Computed values

At the r2SCAN+rVV10 level, tetragonal zinc tin antimonide (ZnSnSb2) (space group #122) shows a ∂E_g/∂p of 101 meV/GPa, a computed hydrostatic deformation potential of the gap (dE_g/dlnV) of -5.06 eV, a computed volume deformation potential of the minimum direct band gap of -5.06 eV and a bulk modulus B of 50.2 GPa. Measurements on it find a bulk modulus of 52.6 GPa (polycrystal, from pulse-echo speeds of sound extrapolated to zero porosity).
At the r2SCAN+rVV10 level, monoclinic stannous fluoride (SnF2) (space group #9) shows a ∂E_g/∂p of 25.4 meV/GPa, a computed hydrostatic deformation potential of the gap (dE_g/dlnV) of -0.41 eV, a computed volume deformation potential of the minimum direct band gap of -1.71 eV and a bulk modulus B of 16.0 GPa. Experimentally, SnF2 (monoclinic, C2/c) has a bulk modulus of 17.19 GPa (single crystal, 293 K, adiabatic, Hill average of single-crystal constants, ultrasonic pulse).
At the r2SCAN+rVV10 level, orthorhombic Sr4BiSbO (space group #63) shows a ∂E_g/∂p of -31.9 meV/GPa, a computed hydrostatic deformation potential of the gap (dE_g/dlnV) of 1.40 eV, a computed volume deformation potential of the minimum direct band gap of 1.47 eV and a bulk modulus B of 43.8 GPa.
At the r2SCAN+rVV10 level, tetragonal Cd4TeSe2S (space group #121) shows a ∂E_g/∂p of 45.5 meV/GPa, a computed hydrostatic deformation potential of the gap (dE_g/dlnV) of -2.41 eV, a computed volume deformation potential of the minimum direct band gap of -2.41 eV and a bulk modulus B of 53.0 GPa.
According to DFT (r2SCAN), cubic Cd6SnO8 (space group #225) has a ∂E_g/∂p of 19.9 meV/GPa, a computed hydrostatic deformation potential of the gap (dE_g/dlnV) of -2.61 eV, a computed volume deformation potential of the minimum direct band gap of -2.61 eV and a bulk modulus B of 132 GPa.
At the r2SCAN+rVV10 level, orthorhombic lutetium(III) telluride (Lu2Te3) (space group #70) shows a ∂E_g/∂p of -133 meV/GPa, a computed hydrostatic deformation potential of the gap (dE_g/dlnV) of 5.11 eV, a computed volume deformation potential of the minimum direct band gap of 5.11 eV and a bulk modulus B of 38.4 GPa.
At the DFT (r2SCAN) level, cubic TaMnIrAl (space group #216) shows a ∂E_g/∂p of -7.2 meV/GPa, a computed hydrostatic deformation potential of the gap (dE_g/dlnV) of 1.82 eV, a computed volume deformation potential of the minimum direct band gap of 1.91 eV and a bulk modulus B of 253 GPa.
At the DFT (r2SCAN) level, tetragonal Sr6Cu3N5 (space group #105) shows a ∂E_g/∂p of 12.3 meV/GPa, a computed hydrostatic deformation potential of the gap (dE_g/dlnV) of -0.82 eV, a computed volume deformation potential of the minimum direct band gap of -0.99 eV and a bulk modulus B of 66.9 GPa.
At the DFT (r2SCAN) level, tetragonal double perovskite Sr2CdWO6 shows a ∂E_g/∂p of -1.9 meV/GPa, a computed hydrostatic deformation potential of the gap (dE_g/dlnV) of 0.25 eV, a computed volume deformation potential of the minimum direct band gap of 0.25 eV and a bulk modulus B of 135 GPa.
According to DFT (r2SCAN), monoclinic CuPdF4 (space group #7) has a ∂E_g/∂p of -23.7 meV/GPa, a computed hydrostatic deformation potential of the gap (dE_g/dlnV) of 1.86 eV, a computed volume deformation potential of the minimum direct band gap of 1.76 eV, a d ln μ/d ln V of the magnetic moment μ of 0.11 and a bulk modulus B of 78.7 GPa.
At the r2SCAN+rVV10 level, orthorhombic SrB2Se6 (space group #64) shows a ∂E_g/∂p of -145 meV/GPa, a computed hydrostatic deformation potential of the gap (dE_g/dlnV) of 3.88 eV, a computed volume deformation potential of the minimum direct band gap of 1.73 eV and a bulk modulus B of 26.7 GPa.
According to r2SCAN+rVV10, C14H11N3O2 (space group P-1) has a ∂E_g/∂p of -50.4 meV/GPa, a computed hydrostatic deformation potential of the gap (dE_g/dlnV) of 0.52 eV, a computed volume deformation potential of the minimum direct band gap of 0.22 eV and a bulk modulus B of 10.3 GPa.
According to DFT (r2SCAN), PtGeTe (space group Pca21) has a ∂E_g/∂p of 8.9 meV/GPa, a computed hydrostatic deformation potential of the gap (dE_g/dlnV) of -1.05 eV, a computed volume deformation potential of the minimum direct band gap of -0.24 eV and a bulk modulus B of 118 GPa.
At the DFT (r2SCAN) level, rhombohedral Sr2BiScO6 (space group #148) shows a ∂E_g/∂p of 50.6 meV/GPa, a computed hydrostatic deformation potential of the gap (dE_g/dlnV) of -7.12 eV, a computed volume deformation potential of the minimum direct band gap of -7.12 eV and a bulk modulus B of 141 GPa.
According to DFT (r2SCAN), monoclinic Nd2HgO4 (space group #12) (remark: 4f levels left out) has a ∂E_g/∂p of 4.9 meV/GPa, a computed hydrostatic deformation potential of the gap (dE_g/dlnV) of -0.50 eV, a computed volume deformation potential of the minimum direct band gap of -0.74 eV and a bulk modulus B of 103 GPa.
According to DFT (r2SCAN), triclinic MgCd3(SeO3)4 (space group #2) has a ∂E_g/∂p of 37.6 meV/GPa, a computed hydrostatic deformation potential of the gap (dE_g/dlnV) of -1.82 eV, a computed volume deformation potential of the minimum direct band gap of -1.62 eV and a bulk modulus B of 48.3 GPa.
At the r2SCAN+rVV10 level, triclinic C6H5NO7PbS (space group #2) shows a ∂E_g/∂p of -67.7 meV/GPa, a computed hydrostatic deformation potential of the gap (dE_g/dlnV) of 1.47 eV, a computed volume deformation potential of the minimum direct band gap of 1.46 eV and a bulk modulus B of 21.8 GPa.
At the DFT (r2SCAN) level, tetragonal sodium trihydroxozincate (NaZn(OH)3) (space group #106) shows a ∂E_g/∂p of 46.7 meV/GPa, a computed hydrostatic deformation potential of the gap (dE_g/dlnV) of -1.81 eV, a computed volume deformation potential of the minimum direct band gap of -2.60 eV and a bulk modulus B of 38.8 GPa.
At the DFT (r2SCAN) level, BaNbF7 (space group P21/m) shows a ∂E_g/∂p of -1.7 meV/GPa, a computed hydrostatic deformation potential of the gap (dE_g/dlnV) of 0.07 eV, a computed volume deformation potential of the minimum direct band gap of -0.02 eV and a bulk modulus B of 43.5 GPa.
At the r2SCAN+rVV10 level, monoclinic C12H32N2O9 (space group #5) shows a ∂E_g/∂p of 38.6 meV/GPa, a computed hydrostatic deformation potential of the gap (dE_g/dlnV) of -0.54 eV and a bulk modulus B of 14.1 GPa.
According to DFT (r2SCAN), tetragonal Rb3MgH5 (space group #140) has a ∂E_g/∂p of -48.7 meV/GPa, a computed hydrostatic deformation potential of the gap (dE_g/dlnV) of 0.68 eV, a computed volume deformation potential of the minimum direct band gap of 1.16 eV and a bulk modulus B of 14.0 GPa.
According to DFT (r2SCAN), chalcopyrite BeSnP2 has a ∂E_g/∂p of -22.6 meV/GPa, a computed hydrostatic deformation potential of the gap (dE_g/dlnV) of 1.78 eV, a computed volume deformation potential of the minimum direct band gap of 2.20 eV and a bulk modulus B of 79.0 GPa.
At the r2SCAN+rVV10 level, rhombohedral Rb2K2CdAs2 (space group #166) shows a ∂E_g/∂p of 87.6 meV/GPa, a computed hydrostatic deformation potential of the gap (dE_g/dlnV) of -1.41 eV, a computed volume deformation potential of the minimum direct band gap of -1.95 eV and a bulk modulus B of 16.1 GPa.
According to r2SCAN+U, RbVOF3 (space group Pbam) has a ∂E_g/∂p of 6.1 meV/GPa, a computed hydrostatic deformation potential of the gap (dE_g/dlnV) of -0.20 eV, a computed volume deformation potential of the minimum direct band gap of -0.20 eV, a d ln μ/d ln V of the magnetic moment μ of 0.08 and a bulk modulus B of 33.0 GPa.
At the r2SCAN+U+rVV10 level, orthorhombic CoCl2·H2O (space group #33) shows a ∂E_g/∂p of -26.4 meV/GPa, a computed hydrostatic deformation potential of the gap (dE_g/dlnV) of 0.80 eV, a computed volume deformation potential of the minimum direct band gap of 0.17 eV, a d ln μ/d ln V of the magnetic moment μ of 0.00 and a bulk modulus B of 30.3 GPa.
According to r2SCAN+rVV10, C12H10O2PbS2 (space group P21/c) has a ∂E_g/∂p of -16.6 meV/GPa, a computed hydrostatic deformation potential of the gap (dE_g/dlnV) of 0.39 eV, a computed volume deformation potential of the minimum direct band gap of -2.18 eV and a bulk modulus B of 23.5 GPa.
At the DFT (r2SCAN) level, monoclinic La4Al6O15 (space group #15) shows a ∂E_g/∂p of 60.5 meV/GPa, a computed hydrostatic deformation potential of the gap (dE_g/dlnV) of -5.03 eV, a computed volume deformation potential of the minimum direct band gap of -4.24 eV and a bulk modulus B of 83.2 GPa.
According to r2SCAN+rVV10, tetragonal Ba4As2S (space group #122) has a ∂E_g/∂p of -50.2 meV/GPa, a computed hydrostatic deformation potential of the gap (dE_g/dlnV) of 1.74 eV, a computed volume deformation potential of the minimum direct band gap of 1.53 eV and a bulk modulus B of 34.7 GPa.
At the DFT (r2SCAN) level, Bi2(SeO4)(TeO3)2 (space group C2/c) shows a ∂E_g/∂p of -49.0 meV/GPa, a computed hydrostatic deformation potential of the gap (dE_g/dlnV) of 1.68 eV, a computed volume deformation potential of the minimum direct band gap of 1.93 eV and a bulk modulus B of 34.3 GPa.
At the r2SCAN+rVV10 level, tetragonal Rb2PdSe16 (space group #117) shows a ∂E_g/∂p of 32.7 meV/GPa, a computed hydrostatic deformation potential of the gap (dE_g/dlnV) of -0.67 eV, a computed volume deformation potential of the minimum direct band gap of -0.24 eV and a bulk modulus B of 20.4 GPa.
At the DFT (r2SCAN) level, monoclinic Tm2CuB4O10 (space group #14) (remark: 4f levels left out; 4f moments left out) shows a ∂E_g/∂p of -7.4 meV/GPa, a computed hydrostatic deformation potential of the gap (dE_g/dlnV) of 1.54 eV, a computed volume deformation potential of the minimum direct band gap of 1.37 eV, a d ln μ/d ln V of the magnetic moment μ of 0.10 and a bulk modulus B of 208 GPa.
At the DFT (r2SCAN) level, Li2HfS3 (space group C2/m) shows a ∂E_g/∂p of -59.2 meV/GPa, a computed hydrostatic deformation potential of the gap (dE_g/dlnV) of 3.02 eV, a computed volume deformation potential of the minimum direct band gap of 3.07 eV and a bulk modulus B of 51.1 GPa.